{"compound": "Sr7Sb3N2", "space_group": "No. 139", "method": "r2SCAN+rVV10", "remark": "metallic, and in good metals electrons carry most of the heat", "bulk modulus divided by modulus of rigidity": 1.62, "longitudinal sound velocity vL [km s⁻¹]": 4.23, "transverse wave speed cT [km s⁻¹]": 2.46, "Debye-averaged speed of sound [km s⁻¹]": 2.73, "Debye temperature TD [K]": 263, "amorphous limit of the lattice thermal conductivity [W/(m·K)]": 0.53}
{"compound": "HfCoTe2", "space_group": "No. 64", "method": "r2SCAN+rVV10", "EFG Vzz (Co) [×10²¹ V/m²]": 6.20, "η of the EFG at Co": 0.61, "abs(CQ) for Co [MHz]": 62.9, "max. NQR freq. (Co) [MHz]": 13.0, "EFG Vzz (Hf) [×10²¹ V/m²]": 24.0, "η of the EFG at Hf": 0.25}
{"compound": "Ca2Zn7Al", "space_group": "P-4m2", "method": "r²SCAN", "atomic volume [Å^3/atom]": 18.6}
{"compound": "Zn2RuSc2", "space_group": "No. 139", "method": "r²SCAN", "Sc 3d projected DOS at the Fermi level (states/eV per Sc atom)": 0.32, "Ru 4d projected DOS at the Fermi level (states/eV per Ru atom)": 0.23, "Zn 3d projected DOS at the Fermi level (states/eV per Zn atom)": 0.006}
{"compound": "GaCu2BSe4", "space_group": "No. 82", "method": "r²SCAN", "hole effective mass in the ab plane [mₑ]": 0.89, "effective mass of holes in the c direction [mₑ]": 0.68}
{"compound": "Ca2Ir2Sb", "space_group": "C2/c", "method": "r²SCAN", "unscreened plasma energy of the conduction electrons [eV]": 2.62, "lowest of the three principal unscreened plasma energies [eV]": 1.69, "energy of the lowest-lying plasmon [eV]": 13.14, "solar absorptivity of the opaque material [%]": 53, "daylight transmittance of a 10 nm film [%]": 33, "hyperbolic window width [eV]": 0.00}
{"compound": "PdRh3La2Ge4", "space_group": "No. 115", "method": "r²SCAN", "perceptual lightness L*": 72, "a* (CIELAB colour)": 5, "b* value": 2, "colour coordinate C* (CIELAB)": 5}
{"compound": "BaHo2PdO5", "space_group": "Pnma", "method": "r²SCAN", "atomic volume [Å^3/atom]": 14.1, "measured": "BaHo2PdO5 (P4/mbm): volume = 13.84 Å³/atom (diffraction)"}
{"compound": "LaSr", "space_group": "No. 164", "method": "LDA (VWN)", "remark": "doubtful", "⟨vF⟩ [10⁵ m/s]": 1.823}
{"compound": "InScCs2Br6", "space_group": "No. 148", "method": "r2SCAN+rVV10", "enthalpy of formation [eV atom⁻¹]": -1.78}
{"compound": "Sn3Cd2S3Se2", "space_group": "No. 166", "method": "vdW-DF", "hole conductivity effective mass (directional harmonic mean) [mₑ]": 0.362}
{"compound": "GaIn5N2As4", "space_group": "No. 8", "system": "biaxial ε∥ = -3%, (010) plane", "method": "PET-OMAD-S (machine-learned potential)", "atomic volume [Å^3/atom]": 21.9}
{"compound": "FeSi-type RuSi", "space_group": "No. 198", "method": "r²SCAN", "magnetic moment [μB per atom]": 0.00}
{"compound": "tetragonal YOF", "system": "O_F center", "method": "r2SCAN with HSE06 band edges", "remark": "further charges may be stable", "PL FWHM (300 K, electron capture, initial charge 0) [eV]": 0.72}
{"compound": "CaAg2TlF8", "space_group": "No. 10", "method": "r²SCAN", "bare plasma frequency ωpl [eV]": 0.58, "rms electron group velocity at EF [×10⁵ m/s]": 0.79, "ρ·λ [×10⁻¹⁶ Ω m²]": 128, "minimum unscreened plasma frequency [eV]": 0.28, "ωp,max [eV]": 0.90, "product of bulk resistivity and mean free path (ρ0λ) along the optimal axis [×10⁻¹⁶ Ω m²]": 57.1}
{"compound": "NiLaSi2", "space_group": "No. 65", "method": "r²SCAN", "perceptual lightness L*": 78, "a* (CIELAB colour)": -1, "b* value": 7, "colour coordinate C* (CIELAB)": 7}